Crystal	Symmetry	Case	Method	Remark	Result
Ta3Sn on amorphous Al2O3	-	-	r2SCAN with HSE06 band edges	a learned potential made the glass; doubtful	hole barrier 4.044 eV
TiCr2Li3O6	P-1, no. 2	-	r2SCAN+U	-	mean electron mass 2.20 electron masses
Mg2Sr2As3	C2/m, no. 12	-	r2SCAN+rVV10 and r2SCAN	-	strongest infrared line 256 cm-1; strongest infrared line's intensity 405 km/mol; total infrared intensity 1967 km/mol; highest polar longitudinal frequency 316 cm-1
Sn2Ga5	C2/m, no. 12	-	PET-OMAD-S (machine-learned potential)	without LO-TO splitting	top optical phonon 146 cm⁻¹
GdScSi	I4/mmm	-	DFT-r2SCAN	-	net moment 2.69 μB per atom
C13H14Cl2N4OZn	P2/c, no. 13	-	r2SCAN+rVV10	-	bulk modulus 15 GPa
YPSe	P21/m, no. 11	-	DFT-r2SCAN	-	shear modulus 52.9 GPa; Young's modulus 130 GPa; Poisson ratio 0.23; density 5.16 g/cm³; hydrostatic bulk modulus 80.3 GPa; universal anisotropy index 0.43
Y9Mg3C2	P-3m1	-	DFT-r2SCAN	-	electrons per atom (filled shells, Y 4d) 2.1; band centre from the Fermi level (filled shells, Y 4d) -1.27 eV; electrons per atom (filled shells, C 2p) 3.4; band centre from the Fermi level (filled shells, C 2p) -2.39 eV
Ti4GeN3	P63/mmc, no. 194	-	DFT-r2SCAN	-	highest phonon frequency 594 cm-1; mean phonon frequency 352 cm-1; Debye temperature of the mean phonon frequency 676 K; widest phonon gap 138 cm-1; zero point energy 65.6 meV/atom; isochoric specific heat at 298 K 0.504 J/(g K)
Co(OH)2	C2/m	(110) surface, ending in OH over Co, from the bulk band edges	DFT-HSE06	-	surface electron affinity 0.81 eV
Mo(110) on V-ended SrVO3(001) (cubic perovskite structure)	-	-	r2SCAN+rVV10	-	work of separation 3.52 J/m²; work of adhesion (at most twice the metal's surface energy) 3.52 J/m²; contact angle 87 degrees; spacing 1.80 Å
PtCoBr6	C2/m, no. 12	antiferromagnetic order between adjacent (001) planes	DFT-HSE06	-	net moment 0.00 μB per atom
MgSr2Ba6	Cm, no. 8	-	PET-MAD-S 1.6 (machine-learned potential)	-	bulk modulus 9 GPa
ordered CdTe0.75Se0.25	P-43m, no. 215	tellurium-on-cadmium antisite defect (Te_Cd)	r2SCAN+rVV10 with HSE06 band edges	-	emission width at 300 K (electron capture at charge +1) 0.39 eV
AlZn4Ag3Ca2	P-4m2, no. 115	-	DFT-r2SCAN	-	energy of formation -0.21 eV per atom
Ga2CaO4	Pna21, no. 33	-	a hybrid's calculation of manganese's light (HSE06 ΔSCF on r2SCAN+U's structure, scaled to measurement)	-	energy of Mn²⁺'s emission 2.179 eV